{"formula": "NiPt₅", "sg": "Cmmm, no. 65", "xc": "DFT-r2SCAN", "ω_p [eV]": 5.55, "rms Fermi velocity ⟨v_F²⟩^(1/2) [×10⁵ m/s]": 4.15, "λ × ρ_0 [×10⁻¹⁶ Ω m²]": 7.70, "minimum unscreened plasma frequency [eV]": 5.03, "maximum plasma frequency [eV]": 6.12, "ρλ along the most favorable axis [×10⁻¹⁶ Ω m²]": 6.59}
{"formula": "chalcopyrite magnesium silicon diphosphide", "xc": "DFT-r2SCAN", "Raman shift Δν̃ of the most intense peak [cm-1]": 208, "area fraction of the most intense Raman line in per cent": 56, "scattering efficiency per unit path length and solid angle of the strongest Raman peak [×10⁻⁹ per cm per sr]": 460, "combined scattering efficiency of all Raman-active modes [×10⁻⁹ per cm per sr]": 830, "directionally averaged high-frequency permittivity": 7.72, "experimental value": "electronic permittivity = 7.622 (single crystal, along c, ellipsometry)"}
{"formula": "Sr₃RhTi₂O₉", "sg": "P-3m1, no. 164", "xc": "DFT-r2SCAN", "V_zz(Ti) [×10²¹ V/m²]": 0.01}
{"formula": "Ba4In3Ga", "sg": "Pmm2", "xc": "DFT-r2SCAN", "formation enthalpy [eV atom⁻¹]": -0.52}
{"formula": "Rh₂ZrGa", "sg": "I4/mmm, no. 139", "xc": "DFT-r2SCAN", "average Bader volume of Rh [Å³]": 18.3, "average Bader volume of Zr [Å³]": 12.2, "average Bader volume of Ga [Å³]": 13.3}
{"formula": "Zr₃CN₂", "sg": "C2/c, no. 15", "xc": "DFT-r2SCAN", "stiffness coefficient c44 [GPa]": 188, "stiffness coefficient c55 [GPa]": 186, "stiffness coefficient c66 [GPa]": 171, "stiffness coefficient c15 [GPa]": -18.6, "stiffness coefficient c25 [GPa]": 23.8, "stiffness coefficient c35 [GPa]": 3.3}
{"formula": "TlSe-type thallium monosulfide", "xc": "optB88-vdW", "calculated band gap E_g [eV]": 0.37, "experimental value": "band gap = 0.96 eV (single crystal, thermal gap from intrinsic conductivity normal to the cleavage plane)"}
{"formula": "La₂CCl₂", "sg": "P-3m1, no. 164", "xc": "PET-OMat-S+D3(BJ) (machine-learned potential)", "remark": "without LO-TO splitting", "highest optical phonon frequency at Γ [cm-1]": 406}
{"formula": "cubic perovskite strontium metasilicate", "case": "vacancy on the silicon sublattice (V_Si), growth conditions giving the lowest defect formation energy", "xc": "r2SCAN with HSE06 band edges", "formation energy (charge +3, Fermi level at VBM) [eV]": 3.93, "formation energy (charge 0, Fermi level at VBM) [eV]": 5.19, "formation energy (charge -3, Fermi level at VBM) [eV]": 8.54}
{"formula": "Y3Mg2Cd", "sg": "P-3m1", "xc": "DFT-r2SCAN", "net spin moment [Bohr magnetons per atom]": 0.00}
{"formula": "lithium tetrafluoroaurate (LiAuF₄)", "sg": "C2/c, no. 15", "case": "fluorine self-interstitial (Fᵢ), growth conditions giving the lowest defect formation energy", "xc": "r2SCAN with HSE06 band edges", "formation energy (charge 0, Fermi level at VBM) [eV]": 1.81, "formation energy (charge -1, Fermi level at VBM) [eV]": 4.15}
{"formula": "LaY₂Mg₃Pt₃", "sg": "Amm2, no. 38", "xc": "DFT-r2SCAN", "Fermi-level density of states g(E_F) in the presence of SOC [per eV per atom]": 0.69, "cohesive energy including spin-orbit coupling [eV atom⁻¹]": 4.59}
{"formula": "Ag₁₅InAl₄", "sg": "P4/mmm, no. 123", "xc": "DFT-r2SCAN", "unscreened Drude ħω_p [eV]": 7.96, "smallest principal Drude plasma energy ħω_p [eV]": 7.69, "−Re(ε)/Im(ε) at a wavelength of 633 nm": 1.4, "fraction of incident sunlight absorbed by an opaque specimen [%]": 19, "visible light transmittance of a 10 nm film [%]": 36, "width of the hyperbolic region [eV]": 0.00}
{"formula": "rock-salt strontium monotelluride", "sg": "Fm-3m, no. 225", "case": "geometry from r2SCAN plus rVV10 nonlocal correlation", "xc": "PBE0", "calculated minimum vertical gap between the valence and conduction bands [eV]": 3.94, "experimental value": "smallest direct gap = 3.6 eV (optical spectroscopy)"}
{"formula": "YSbOSe₂", "sg": "P4/nmm, no. 129", "xc": "r2SCAN+rVV10", "−Re(ε)/Im(ε) at a wavelength of 633 nm": 0.38, "fraction of incident sunlight absorbed by an opaque specimen [%]": 49, "width of the hyperbolic region [eV]": 0.54, "mean ε2 over 800–2500 nm (interband only, no Drude term)": 34}
{"formula": "Ti₂Co₂Ga", "sg": "Immm, no. 71", "xc": "DFT-r2SCAN", "modulus of the cobalt nuclear quadrupole coupling e²Qq/h [MHz]": 59.7, "max. NQR freq. (Co) [MHz]": 12.8, "V_zz(Ga) [×10²¹ V/m²]": 12.4, "electric field gradient asymmetry η at the gallium nucleus": 0.63, "modulus of the gallium nuclear quadrupole coupling e²Qq/h [MHz]": 51.3, "max. NQR freq. (Ga) [MHz]": 27.3}
{"formula": "VO", "sg": "Pmmn", "xc": "r2SCAN+U", "shear modulus [GPa]": 105, "E [GPa]": 264}
{"formula": "Sr₂Bi₂O₇", "sg": "Imma, no. 74", "xc": "SevenNet-0 (machine-learned potential)", "modulus of rigidity (Hill average) [GPa]": 50.63, "E_VRH [GPa]": 129.4, "Poisson's ratio (Hill)": 0.278, "isotropic aggregate V_P [km s⁻¹]": 4.944, "v_t (polycrystal) [km s⁻¹]": 2.740, "θ_D from elastic constants [K]": 362.3}
{"formula": "Ba₃Pd₄As₄", "sg": "C2/m, no. 12", "xc": "DFT-r2SCAN", "ω_p [eV]": 2.92, "rms Fermi velocity ⟨v_F²⟩^(1/2) [×10⁵ m/s]": 4.00, "λ × ρ_0 [×10⁻¹⁶ Ω m²]": 24.4, "minimum unscreened plasma frequency [eV]": 2.12, "maximum plasma frequency [eV]": 3.56, "ρλ along the most favorable axis [×10⁻¹⁶ Ω m²]": 17.7}
{"formula": "SrPb₂Br₆", "sg": "R-3m, no. 166", "xc": "r2SCAN+rVV10", "electron band mass [mₑ]": 0.53}
{"formula": "wurtzite aluminium nitride", "case": "calcium-for-aluminum substitution neighboring a beryllium-for-aluminum substitution (Ca_Al–Be_Al)", "xc": "PBE0", "charge-state transition level (0/1-) referenced to the VBM [eV]": 1.47, "charge-state transition level (1-/2-) referenced to the VBM [eV]": 2.47}
{"formula": "P6422 TaSi2(0001) on P-3m1 HfS2(0001)", "xc": "r2SCAN+rVV10", "remark": "this method failed a lab check: work of separation", "interface separation energy [J/m2]": 0.76}
{"formula": "K₂ZrSi₃O₉", "sg": "P6₃/m, no. 176", "case": "vacancy on the potassium sublattice (V_K)", "xc": "DFT-HSE06", "remark": "further charges may be stable", "charge-state transition level (1+/0) referenced to the VBM [eV]": 0.60, "charge-state transition level (1+/0) under the CBM [eV]": 6.08, "charge-state transition level (0/1-) referenced to the VBM [eV]": 0.61, "charge-state transition level (0/1-) under the CBM [eV]": 6.07}
{"formula": "Ca₂TaO₄", "sg": "I4/mmm, no. 139", "case": "P = 2 GPa", "xc": "MACE-MPA-0 (machine-learned potential)", "remark": "without LO-TO splitting", "highest optical phonon frequency at Γ [cm-1]": 671}
{"formula": "Na₃Er₂SbTe₆", "sg": "C2/m, no. 12", "xc": "r2SCAN+rVV10", "electron band mass [mₑ]": 0.99}
{"formula": "Ca₅Ag₂Au", "sg": "I4/mcm, no. 140", "xc": "DFT-r2SCAN", "formation enthalpy [eV atom⁻¹]": -0.40}
{"formula": "Sr₂LaSbO₆", "sg": "Pn-3, no. 201", "xc": "DFT-r2SCAN", "Sb–O nearest-neighbor distance [Å]": 1.99, "La–O nearest-neighbor distance [Å]": 2.36, "Sr–O nearest-neighbor distance [Å]": 2.54}
{"formula": "InSnF₃", "sg": "Cmcm, no. 63", "xc": "r2SCAN + spin-orbit coupling", "energy separation of the spin-split valence bands [meV]": 0.00, "VB spin-splitting coefficient α [eV Å]": 0.00, "conduction-electron spin splitting [meV]": 0.00, "spin-splitting parameter α of the conduction band [eV Å]": 0.00}
{"formula": "tetragonal CsAgO(110) grown on hexagonal MoTe₂(0001)", "xc": "r2SCAN+rVV10", "interface separation energy [J/m2]": 0.312, "shortest nearest-neighbour distance across the interface [Å]": 3.82, "interfacial dipole [eV]": -1.18}
{"formula": "C₆H₉N₃S₃", "sg": "P6₃/m, no. 176", "xc": "DFT-r2SCAN", "non-SOC r2SCAN band gap [eV]": 3.22}
{"formula": "Fe₁₃O₁₅", "sg": "P-1, no. 2", "xc": "r2SCAN+U", "Fe 3d orbital occupancy per atom": 6.0, "centre of gravity of the occupied Fe 3d states with respect to the top of the valence band [eV]": -4.38, "O 2p orbital occupancy per atom": 5.2, "centre of gravity of the occupied O 2p states with respect to the top of the valence band [eV]": -4.13}
{"formula": "iron platinum (FePt)", "sg": "Cm, no. 8", "xc": "DFT-r2SCAN", "mass density [g/cc]": 14.8, "experimental value": "FePt (P4/mmm): density = 15.5 g/cm³ (equiatomic permanent-magnet alloy)"}